## monoclinic Na3TiCl6 (sodium hexachlorotitanate(III)) (space group P21/c, monoclinic)
r²SCAN+U results
rms atomic displacement of sodium per Cartesian direction at 298 K: 0.190 angstrom
rms atomic displacement of titanium per Cartesian direction at 298 K: 0.117 angstrom
rms atomic displacement of chlorine per Cartesian direction at 298 K: 0.158 angstrom

## orthorhombic BaLi2P4 (space group Fddd, orthorhombic)
r2SCAN meta-GGA results
elastic constant C11: 86.2 GPa
elastic constant C12: 35.0 GPa
elastic constant C13: 45.4 GPa
elastic constant C22: 51.1 GPa
elastic constant C23: 32.1 GPa
elastic constant C33: 63.8 GPa

## tetragonal InPdTi2 (space group P4/mmm, tetragonal)
r2SCAN meta-GGA results
L* value: 76
a*: 3
b* value: -1
chroma (C*ab): 3

## OsSi(110) [P213]/AlP(110) [F-43m] stack
r²SCAN+rVV10 results
work of interfacial separation: 2.12 J m-2
closest atomic contact across the interface: 2.16 angstrom
interface dipole: 0.848 eV

## orthorhombic Y(CO3)(OH) (space group P212121, orthorhombic)
r2SCAN meta-GGA results
r2SCAN band gap without spin-orbit coupling: 5.96 eV

## ZnSe0.6875S0.3125/GaP0.3125As0.6875 heterojunction grown on GaAs(110)
HSE06 + SOC results
barrier height for holes going from ZnSe0.6875S0.3125 to GaP0.3125As0.6875: -0.958 eV
calculated energy gap of ZnSe0.6875S0.3125: 2.379 eV
calculated energy gap of GaP0.3125As0.6875: 1.505 eV

## orthorhombic Ti5Ba6OS15 (space group C2221, orthorhombic)
r2SCAN meta-GGA results
mean Bader charge on barium atoms: 1.54 e
mean Bader charge on titanium atoms: 1.89 e
mean Bader charge on oxygen atoms: -1.16 e
mean Bader charge on sulfur atoms: -1.17 e

## C2H5NaO6P2Zn (space group P21/c), N on O's site, site 4e at 0.38 0.54 0.08
r²SCAN+rVV10 with HSE06 band edges results
emission bandwidth at 300 K for electron capture by a center of charge 0: 0.86 eV

## monoclinic CsHS2O6F2 (space group C2/c, monoclinic), electrons in the conduction band
HSE06 + SOC results
S (900 K, doping 1e+18 cm⁻³): -560 μV/K
S (900 K, doping 1e+19 cm⁻³): -362 μV/K
S (900 K, doping 1e+20 cm⁻³): -177 μV/K

## hexagonal Al3AuSr3Ge2 (space group P-62m, hexagonal)
r2SCAN meta-GGA results
small-sphere absorption in water over the 400–700 nm range: 14 μm²/μm³
small-sphere absorption in water over the 700–1350 nm range: 3.3 μm²/μm³

## cubic Mg23Sr6 (space group Fm-3m, cubic)
r2SCAN meta-GGA results
frequency of the highest phonon mode: 272 cm-1
first moment of the normalized phonon density of states: 155 cm-1
Debye temperature from the first moment of the phonon density of states: 297 K
largest gap in the phonon spectrum: 10 cm-1
E_ZPE: 28.7 meV/atom
mass-specific isochoric heat capacity at 298 K: 0.633 J/g·K

## monoclinic Hg2Ge2AsP3 (space group C2, monoclinic)
r2SCAN meta-GGA results
shear modulus G: 37.7 GPa
modulus of elasticity in tension: 96.1 GPa
lateral contraction ratio ν: 0.27
density ρ: 6.42 g cm⁻³
incompressibility K: 70.7 GPa
universal anisotropy index A^U: 0.64

## Na2PtO2(011) [Immm]/Cs2Se3(110) [Cmc21] stack
r²SCAN+rVV10 results
work of interfacial separation: 0.401 J m-2
closest atomic contact across the interface: 2.78 angstrom
interface dipole: -0.705 eV

## hexagonal ZnZr4C2Sb (space group P-6m2, hexagonal)
r2SCAN meta-GGA results
ε2^inter(0.5 eV): 96
ε2^inter(0.75 eV): 43
ε2^inter(1 eV): 35
ε2^inter(1.25 eV): 26
ε2^inter(1.5 eV): 20
ε2^inter(2 eV): 12

## tetragonal AlHg2CuS4 (space group I-4, tetragonal)
r2SCAN meta-GGA results
centroid of the Cu-projected phonon DOS: 112 cm-1
centroid of the Hg-projected phonon DOS: 56 cm-1
centroid of the Al-projected phonon DOS: 321 cm-1
centroid of the S-projected phonon DOS: 257 cm-1

## orthorhombic MgBa2P2 (space group Cmc21, orthorhombic)
r²SCAN and r²SCAN+rVV10 results
static dielectric constant ε0: 15.6

## monoclinic MoHfO4 (space group C2/m, monoclinic), 300 K
r²SCAN+U results
lattice thermal conductivity along the a axis: 18 W m⁻¹ K⁻¹
lattice contribution to the b-axis thermal conductivity: 21 W m⁻¹ K⁻¹
c-axis lattice thermal conductivity: 35 W m⁻¹ K⁻¹

## tetragonal Ce2Se2BrCl (space group P-4m2, tetragonal), SL with (m, n) = (1, 1)
BEEF-vdW results
magnetization M: 0.33 μB/atom

## triclinic SnZnSr4 (space group P-1, triclinic)
r2SCAN meta-GGA results
cell volume per atom: 39.9 Å3/atom

## PuRuB2 (space group Pnma), (101) surface, ending in Ru over 2 Pu
r2SCAN meta-GGA results
perpendicular relaxation of the outermost ruthenium atoms away from the slab's central plane: -0.26 angstrom

## NiFe2O4 (space group P4122)
r²SCAN+U results
K0: 198 GPa
experimental value: NiFe2O4 (spinel, Fd-3m): bulk modulus = 182.3 GPa

## orthorhombic In4As3P (space group Pmm2, orthorhombic), 600 K
r²SCAN+rVV10 results
lattice thermal conductivity along the a axis: 11 W m⁻¹ K⁻¹
lattice contribution to the b-axis thermal conductivity: 11 W m⁻¹ K⁻¹
c-axis lattice thermal conductivity: 10 W m⁻¹ K⁻¹

## orthorhombic Mn2SiO4 (manganese orthosilicate) (space group Pnma, orthorhombic)
PBE0 results
K0: 127 GPa
experimental value: bulk modulus = 128.8 GPa (ultrasonic resonance)

## In4Sn3O12(01-1) [P-1] with a HgCdO2(010) [C2/m] overlayer
r²SCAN+rVV10 with HSE06 band edges results
barrier height for holes going from HgCdO2 to In4Sn3O12: 1.20 eV
barrier height for electrons going from In4Sn3O12 to HgCdO2: 0.269 eV